Crystal; Symmetry; Theory; Remark; Result; lab value
AgScSnTe3; P21/m; r2SCAN+rVV10; -; "electron m* at 7° relative to the c axis 0.22 m_e; electron m* (∥ b) 0.62 m_e; effective mass of electrons at an angle of 7° to the normal of the (100) plane 1.6 m_e"; -
AgCuIn₂Se₄; I4̄2m, tetragonal; r2SCAN+rVV10; -; "main component V_zz of the EFG tensor at In 1.17 ×10²¹ V/m²; η of the EFG at In 0.00; abs(C_Q) for In 21.8 MHz; In NQR frequency ν_NQR (highest line) 3.63 MHz; main component V_zz of the EFG tensor at Se -16.8 ×10²¹ V/m²; η of the EFG at Se 0.66"; -
Sr₂Pd₃PtZn₄; P4̄m2, tetragonal; r²SCAN; -; "imaginary part of the interband dielectric function at 0.5 eV 83; imaginary part of the interband dielectric function at 0.75 eV 65; imaginary part of the interband dielectric function at 1 eV 48; imaginary part of the interband dielectric function at 1.25 eV 34; imaginary part of the interband dielectric function at 1.5 eV 25; imaginary part of the interband dielectric function at 2 eV 13"; -
cubic LaNi₂(110) contact on rhombohedral Ga₇Te₁₀(011̄2); -; r2SCAN+rVV10 with HSE06 band edges; this method failed a lab check: a barrier's change between two metals on one substrate; "n-type Schottky barrier 0.654 eV; p-type Schottky barrier 0.833 eV"; -
C₄H₅CdN₂O₄P; P2₁/c, monoclinic; r2SCAN+rVV10; -; V/N 10.6 Å³ per atom; volume 11.02 Å³/atom (293 K, diffraction)
NiSi(BO₃)₂; R3̄, rhombohedral; r2SCAN+U; -; "rigidity modulus 126 GPa; E-modulus 314 GPa"; -
HfTa₅Nb₄; P4/mmm, tetragonal; r²SCAN; -; "average Hf Bader charge 0.83 e; average Ta Bader charge -0.23 e; average Nb Bader charge 0.08 e"; -
CaZnPb; P6₃mc, hexagonal; HSE06 + spin-orbit coupling; -; "intrinsic a-axis conductivity per unit relaxation time (σ_a/τ) at T = 300 K 81 ×10¹⁸ per Ω m s; intrinsic a-axis conductivity per unit relaxation time (σ_a/τ) at T = 600 K 84 ×10¹⁸ per Ω m s; intrinsic a-axis conductivity per unit relaxation time (σ_a/τ) at T = 900 K 88 ×10¹⁸ per Ω m s; intrinsic c-axis conductivity normalised by the relaxation time τ at 300 K 35 ×10¹⁸ per Ω m s; intrinsic c-axis conductivity normalised by the relaxation time τ at 600 K 37 ×10¹⁸ per Ω m s; intrinsic c-axis conductivity normalised by the relaxation time τ at 900 K 39 ×10¹⁸ per Ω m s"; -